Simulation summary

Task: estimate the r²SCAN result for Nb5W4Al [P4/mmm].
Answer: absorptive part of the interband relative permittivity at 3 eV 19 and absorptive part of the interband relative permittivity at 5 eV 22

Q: What does vdW-DF3-opt2 give for colquiriite LiCaAlF6?
A: The V/N is 11.6 A^3/atom.
As measured, it has a volume of 11.57 Å³/atom (diffraction).

Task: estimate the r²SCAN+rVV10 result for orthorhombic Fr2Cu2TiTe4 (francium copper titanium telluride) [#21].
Answer: ΔE_hull 0.0 meV/atom, ρ 6.36 g/cm^3 and SOC-corrected formation energy -0.830 eV per atom

Task: estimate the PBEsol result for trigonal TiTa5Al2C4 (titanium tantalum aluminum carbide) [#164].
Answer: ΔE_f -0.70 eV per atom

Task: estimate the r²SCAN+U result for monoclinic CsLi2UCl6 (cesium lithium uranium chloride) [#15].
Answer: ΔE_hull 67 meV/atom and ρ 3.10 g/cm^3

Task: estimate the r²SCAN result for a neutral Ge vacancy in ZrFe6Ge4 [R-3m] (site 6c at 0 0 0.13, Ge-rich).
Answer: defect formation enthalpy ΔH_f 1.69 eV

Task: estimate the r²SCAN+rVV10 result for monoclinic K2SmP2S7 [#5] (at 300 K).
Answer: a-axis lattice thermal conductivity of a single 100 nm grain 0.61 W m⁻¹ K⁻¹, b-axis κ_ph within one 100 nm crystallite 0.59 W m⁻¹ K⁻¹ and phonon thermal conductivity in the c direction inside one 100 nm grain 0.35 W m⁻¹ K⁻¹

Task: estimate the MS-B86bl result for RuPd [P-3m1].
Answer: calculated energy band gap 0.00 eV

Task: estimate the WC result for cubic intermetallic NbRuFe4 [#216].
Answer: electronic density of states near the Fermi level (within about 0.2 eV) 1.325 states/eV per atom, DOS spin polarization near E_F -21.62 % and maximum spin magnetic moment on a single atom 2.045 μ_B

Q: What does r²SCAN+U give for monoclinic K3CdPu2O9 (potassium cadmium plutonium oxide) [#8]?
A: The V_zz at the Cd nucleus is 0.86 ×10²¹ V/m² and the η of the EFG at Cd is 0.13.

Task: estimate the HSE06 result for TbCmV2O8 [I-4m2] (remark: 4f levels left out).
Answer: calculated energy band gap 4.04 eV

Q: What does HSE06+D3(BJ) give for monoclinic C18H8N4O2 [#12] (-1% uniaxial strain along [100])?
A: The calculated energy band gap is 2.79 eV.

Task: estimate the r²SCAN result for the (001) face of orthorhombic Pd6Si (palladium silicide) [#63].
Answer: surface formation energy 1.56 J/m²

Task: estimate the r²SCAN result for tetragonal Ca2CuNSe [#123].
Answer: total (electronic + ionic) dielectric constant 18.3

Task: estimate the r²SCAN result for rhombohedral intermetallic MnCo7Al6 [#148].
Answer: modulus of rigidity (G) 112 GPa and E 280 GPa

Q: What does r²SCAN+rVV10 give for rhombohedral Tl3Bi3TiS8 (thallium bismuth titanium sulfide) [#166]?
A: The V/N is 26.9 A^3/atom.